GeO2 in Ima2, +1% uniaxial strain along [100] / DFT-r2SCAN (remark: without LO-TO splitting) / ω_max(Γ) 997 cm^-1; vs expt.: unstrained GeO2 (rutile-type, P42/mnm): highest zone-centre phonon = 873 cm⁻¹ (300 K, micro-Raman spectroscopy)
Rb2SbF5 in #63 / DFT-r2SCAN / band gap E_g neglecting spin-orbit coupling (r2SCAN) 5.33 eV
Hf4ZrN4 in I4/m / DFT-r2SCAN / hyperbolic bandwidth 0.00 eV / interband ε_2 averaged over 800–2500 nm 39
CuMg5O6 in #12 / r2SCAN+U / net magnetization 0.00 μ_B/atom
Y2NiZn5 in #63 / DFT-r2SCAN / bare conduction-electron plasma energy E_p 3.75 eV / lowest principal unscreened plasma frequency 2.65 eV / energy of the lowest-lying plasmon 13.11 eV / quasi-static Q_LSPR (−ε_1/ε_2) at 633 nm 0.74 / solar-weighted absorptance of an optically thick sample 31 % / visible light transmission (VLT) through a 10 nm film 30 %
Zr21.7Ti11.7O66.7 glass / r2SCAN+rVV10 (remark: a learned potential made the glass) / Cahill minimum lattice thermal conductivity at 300 K 1.1 W/m-K / glass-limit thermal conductivity from Cahill's formula for T ≫ Θ_D 1.3 W/m-K / longitudinal sound speed c_L 6.12 km/s / transverse speed of sound 3.22 km/s
Fe8Co in I4/mmm / DFT-r2SCAN / volume 11.7 Å^3/atom
Li2NiMn3O8 in P4332 / r2SCAN+U / C11 210 GPa / C12 102 GPa / C44 92.7 GPa